Crystal & Symmetry & Case & experiment & Method & Remark & Result \\
\hline
EuB2O4 & Pbcn & - & - & HSE06 & the magnetic order is undecided & largest atomic magnetic moment 6.81 Bohr magnetons; J$_{s}$ 0.93 T; energy change from FM to the most stable non-FM ordering 0.0 meV per magnetic atom \\
InAlAsSb & Cm & V$_{In}$[0] defect (next to 4 As), 32-atom supercell, referenced to the pure elements & - & r²SCAN & doubtful & defect formation enthalpy ΔH$_{f}$ 3.75 eV \\
Ba3NiO4 & R-3c & - & - & PBEsol & doubtful & effective mass of electrons 2.91 m₀ \\
Ba$_{2}$NiO$_{4}$ & Fd-3m & - & - & PBEsol+SOC & doubtful & highest spin moment of any atom 0.000 Bohr magnetons \\
(110) zircon-type TmVO$_{4}$ surface & - & top layer 2 O, then TmV & - & r²SCAN & 4f levels left out & computed electronic band gap of the surface 2.97 eV \\
HfTiAg & P4/nmm & - & - & r²SCAN & - & Hf 5d PDOS at E$_{F}$ (states/eV/Hf atom) 0.54; Ti 3d PDOS at E$_{F}$ (states/eV/Ti atom) 0.68; Ag 4d PDOS at E$_{F}$ (states/eV/Ag atom) 0.031 \\
NbSe$_{2}$ & R-3m & - & NbSe2 (P63/mmc): quadrupole coupling 62 MHz (for Nb, roughly, for ⁹³Nb, above the charge-density-wave transition, by nuclear magnetic resonance) & r2SCAN+rVV10 & - & EFG V$_{zz}$ (Nb) -7.57 ×10²¹ V/m²; EFG asymmetry parameter η at the Nb site 0.00; magnitude of C$_{Q}$(Nb) 58.6 MHz; highest-frequency Nb NQR line 9.77 MHz; EFG V$_{zz}$ (Se) -3.99 ×10²¹ V/m²; EFG asymmetry parameter η at the Se site 0.00 \\
monoclinic HfO$_{2}$ & P2$_{1}$/c & S$_{O}$–N$_{i}$ & - & PBE0 & S_O–N_i(+1) can rearrange into a lower defect; S_O–N_i can rearrange into a lower defect; N_i can rearrange into a lower defect; a level of S_O–N_i may be missing & binding energy of the complex ((S$_{O}$-N$_{i}$)[1+] from S$_{O}$[0] + N$_{i}$[1+], positive means attraction) 1.17 eV \\
CuCa$_{2}$GaTe$_{4}$ & I-42m & - & - & M06-2X & - & computed E$_{gap}$ 3.99 eV \\
TiPdCuGa & F-43m & - & - & r²SCAN & - & Im ε$_{inter}$ at ħω = 3 eV 17; Im ε$_{inter}$ at ħω = 5 eV 9.8 \\
Mg2CdZnS4 & I-42m & N on S's site & - & HSE06 & - & double donor level (2+/1+) above E$_{v}$ 0.35 eV; double donor level (2+/1+) below E$_{c}$ 3.11 eV; transition level (1+/1-) above E$_{v}$ 1.02 eV; transition level (1+/1-) below E$_{c}$ 2.44 eV \\
La$_{3}$NbO$_{4}$Se$_{2}$F$_{2}$ & Pnma & - & - & r²SCAN & - & electron m* (∥ b) 0.81 m₀; electron effective mass along a 15 m₀ \\
PtNO2F6 & Cmmm & at 6 GPa & - & r2SCAN+D3(BJ) & - & average DOS within approximately ±0.2 eV of the Fermi level 0.503 states/eV per atom; spin polarisation in the vicinity of the Fermi level -92.47 %; highest spin moment of any atom 0.461 Bohr magnetons \\
CsK$_{2}$RbAu$_{2}$P$_{2}$ & Pm & -2% (001) biaxial strain & - & HSE06 & - & lowest ω$_{opt}$(Γ) (< 0 if imaginary) 39.60 cm^-1 \\
Al$_{7}$P$_{3}$As$_{4}$ & P1 & Sb$_{As}$ defect (site 4 of 4), on 1 of 8 sublattice sites & - & PBEsol & - & energy of substitution 0.87 eV \\
K2Ba3Fe8Co2As10 & C2/m & u: 6.9, double counting: fixed, bands: r2scan, kelvin: 600 & - & r2SCAN+DMFT at 600 K with U = 6.9 eV and a fixed double counting & - & magnetic-ion share of the DMFT DOS at the gap edge where that share is smaller (0 if gapless or if a wide band sets the gap) 0.00 % \\
ZrCo$_{2}$Sb$_{2}$ & I4/mmm & - & - & SOGGA & - & average DOS within approximately ±0.2 eV of the Fermi level 0.562 states/eV per atom; spin polarisation in the vicinity of the Fermi level -6.70 %; highest spin moment of any atom 0.516 Bohr magnetons \\
YNiGe & Pnma & - & - & r²SCAN & - & Im ε$_{inter}$ at ħω = 3 eV 12; Im ε$_{inter}$ at ħω = 5 eV 9.0 \\
AgF$_{2}$ & P2$_{1}$/c & +1% biaxial strain parallel to (001), zero out-of-plane strain & - & PBEsol & without LO-TO splitting & top zone-centre optical mode 461 cm^-1 \\
SrY$_{2}$O$_{4}$ & Fd-3m & Sr$_{i}$ defect, growth conditions giving the lowest defect formation energy & - & r2SCAN with HSE06 band edges & further charges may be stable & formation energy with the Fermi level at midgap -0.41 eV \\
CdGaON & Pca2$_{1}$ & conduction electrons & - & HSE06 + SOC & - & peak relaxation-time-normalized power factor at 300 K 1.8 ×10¹⁰ W/(m K² s); peak relaxation-time-normalized power factor at 600 K 4.8 ×10¹⁰ W/(m K² s); peak relaxation-time-normalized power factor at 900 K 8.7 ×10¹⁰ W/(m K² s) \\
C14 Laves phase YbCd$_{2}$ & - & - & - & r²SCAN & - & superconducting Tc (mu* = 0.10) 0.00 K; superconducting Tc (mu* = 0.16) 0.00 K \\
SiS2 & P21/c & B on Si's site, in the growth that favours it most & - & r2SCAN+rVV10 with HSE06 band edges & - & defect formation energy of the +1 charge state for E$_{F}$ at the valence band edge 0.82 eV; defect formation energy of the 0 charge state for E$_{F}$ at the valence band edge 1.16 eV; defect formation energy of the -1 charge state for E$_{F}$ at the valence band edge 2.64 eV \\
ordered GaAs$_{0.875}$P$_{0.125}$ & F-43m & P$_{Ga}$ defect, Wyckoff position 16e (0.13, 0.13, 0.13), at the chemical potential limit most favorable to the defect & - & r2SCAN with HSE06 band edges & further charges may be stable & defect formation energy of the +2 charge state for E$_{F}$ at the valence band edge 0.54 eV; defect formation energy of the +1 charge state for E$_{F}$ at the valence band edge 1.08 eV; defect formation energy of the 0 charge state for E$_{F}$ at the valence band edge 1.94 eV \\
Cu$_{5}$Al$_{4}$ & I4/mmm & uniaxially strained by -3% along [100] & - & EAM (force field) & - & E$_{strained}$ − E$_{unstrained}$ 7.080 meV atom⁻¹; longitudinal stress in uniaxial tension (+) or compression (−) -6.145 GPa \\
BaLaTe$_{4}$ & C2/m & - & - & r2SCAN+rVV10 & - & plasma energy 3.01 eV; v$_{F}$,rms 6.16 ×10⁵ m/s; ρλ 41.7 ×10⁻¹⁶ Ω m²; minimum plasma frequency 0.49 eV; maximum plasma energy ħω_p 4.90 eV; resistivity × MFP along the best axis 18.8 ×10⁻¹⁶ Ω m² \\
Rb$_{2}$PbBr$_{6}$ & Fm-3m & - & - & r2SCAN+rVV10 & - & n-type DOS effective mass 0.22 m₀; effective density of states in the conduction band at 300 K 2.6e+18 cm^-3; energy separation between the two lowest conduction bands 4.80 eV; effective mass of holes 1.6 m₀; hole DOS effective mass 6.1 m₀; valence band effective density of states N$_{v}$ at 300 K 3.8e+20 cm^-3 \\
I4/mcm W$_{5}$Si$_{3}$(100)/I4$_{1}$/amd ThSiO$_{4}$(110) interface & - & - & - & r2SCAN+rVV10 with HSE06 band edges & this method failed a lab check: a barrier's change between two metals on one substrate & electron Schottky barrier 2.15 eV; hole Schottky barrier 4.65 eV \\
YScO3 & Pnma & -1% uniaxial strain along [001] & YScO3 (phase not stated): band gap 5.8 eV (film, co-sputtered on Ge) & HSE06 & - & computed E$_{gap}$ 6.36 eV \\
Sr$_{4}$Bi$_{11}$ & P-1 & - & - & r2SCAN+rVV10 & - & N(E$_{F}$) 0.47 per eV per atom \\
SrNiO3 & P63mc & - & - & r2SCAN+U & - & elastic tensor component C$_{11}$ 177 GPa; elastic tensor component C$_{12}$ 53.2 GPa; elastic tensor component C$_{13}$ 20.3 GPa; elastic tensor component C$_{33}$ 225 GPa; elastic tensor component C$_{44}$ -0.5 GPa \\
Ba$_{2}$In$_{6}$Sn & P-3m1 & - & - & r²SCAN & - & D(E$_{F}$) with spin-orbit interaction 0.41 per eV per atom \\